First-principles data

Within PBEsol+DMFT, Ni7Pd2 (P-31m, No. 162) is found to have an electronic heat capacity coefficient γ of 219.51 mJ/(mol K²).
Within r2SCAN meta-GGA, NiCu (P-6m2, No. 187) is found to have an energy above hull of 56 meV/atom, a cohesive energy of 4.22 eV/atom, a states at Fermi level of 0.58 per eV per atom, an unenhanced Sommerfeld coefficient of 2.74 mJ/(mol K²) and a density of 9.31 g/cm³.
Within r2SCAN meta-GGA, Ag5MnSe5 (C2/m, No. 12) is found to have an energy above hull of 59 meV/atom, a cohesive energy of 2.96 eV/atom, a states at Fermi level of 0.37 per eV per atom, an unenhanced Sommerfeld coefficient of 9.6 mJ/(mol K²) and a density of 6.92 g/cm³.
Within r2SCAN meta-GGA, Li3Ca2YbPb3 (P-6m2) is found to have an energy above hull of 0.0 meV/atom, a cohesive energy of 2.75 eV/atom, a states at Fermi level of 0.58 per eV per atom, an unenhanced Sommerfeld coefficient of 12.33 mJ/(mol K²), a density of 6.49 g/cm³ and a formation energy with spin-orbit coupling of -0.628 eV/atom.
Within r²SCAN+U, SrMo3(BO3)4 (P1) is found to have a vibrational entropy (50 K) of 18 J/(mol K), a vibrational entropy (100 K) of 74 J/(mol K), a vibrational entropy (200 K) of 200 J/(mol K), a vibrational entropy (298 K) of 312 J/(mol K), a vibrational entropy (600 K) of 574 J/(mol K) and a vibrational entropy (1000 K) of 802 J/(mol K).
FeCo7 (Immm, No. 71) was studied in r2SCAN meta-GGA, where its energy above hull equals 1 meV/atom, its cohesive energy equals 4.77 eV/atom, its states at Fermi level equals 0.83 per eV per atom, its unenhanced Sommerfeld coefficient equals 15.60 mJ/(mol K²) and its density equals 8.78 g/cm³.
Li3Ce2ThSe6 (C2/m) was studied in r2SCAN meta-GGA, where its energy above hull equals 38 meV/atom, its cohesive energy equals 4.66 eV/atom, its states at Fermi level equals 0.62 per eV per atom, its unenhanced Sommerfeld coefficient equals 17.5 mJ/(mol K²), its density equals 5.55 g/cm³ and its formation energy with spin-orbit coupling equals -1.843 eV/atom.
Within r²SCAN+rVV10, harmonic, at constant volume, MgSc2HfTe6 (P-31m) is found to have a harmonic heat capacity at 298 K by r2SCAN of 240 J/(mol K).
Within r2SCAN meta-GGA, Co2NiInC (P4/mmm, No. 123) is found to have an energy above hull of 147 meV/atom, a cohesive energy of 4.77 eV/atom, a states at Fermi level of 0.55 per eV per atom, an unenhanced Sommerfeld coefficient of 6.50 mJ/(mol K²) and a density of 8.95 g/cm³.
LaNdOs2P2O2 (P4mm, No. 99) was studied in r2SCAN meta-GGA (remark: 4f levels left out), where its energy above hull equals 0.0 meV/atom, its states at Fermi level equals 0.18 per eV per atom, its unenhanced Sommerfeld coefficient equals 3.44 mJ/(mol K²), its density equals 9.16 g/cm³ and its formation energy with spin-orbit coupling equals -2.045 eV/atom.
Within PBEsol+DMFT, FeCu3Si6N6 (P-31m, No. 162) is found to have an electronic heat capacity coefficient γ of 36.08 mJ/(mol K²).
cubic ReO3 (Pm-3m) was studied in r2SCAN meta-GGA, where its energy above hull equals 0.0 meV/atom, its cohesive energy equals 5.78 eV/atom, its states at Fermi level equals 0.21 per eV per atom, its unenhanced Sommerfeld coefficient equals 1.96 mJ/(mol K²), its density equals 7.40 g/cm³ and its formation energy with spin-orbit coupling equals -1.752 eV/atom. As measured, it has a Sommerfeld coefficient of 2.8 mJ/(mol K²) (below 4 K, by quasi-adiabatic calorimetry, on a single crystal), a density of 7.43 g/cm³ and a formation enthalpy of -588.9 kJ/mol (298 K, Barin thermochemical tables).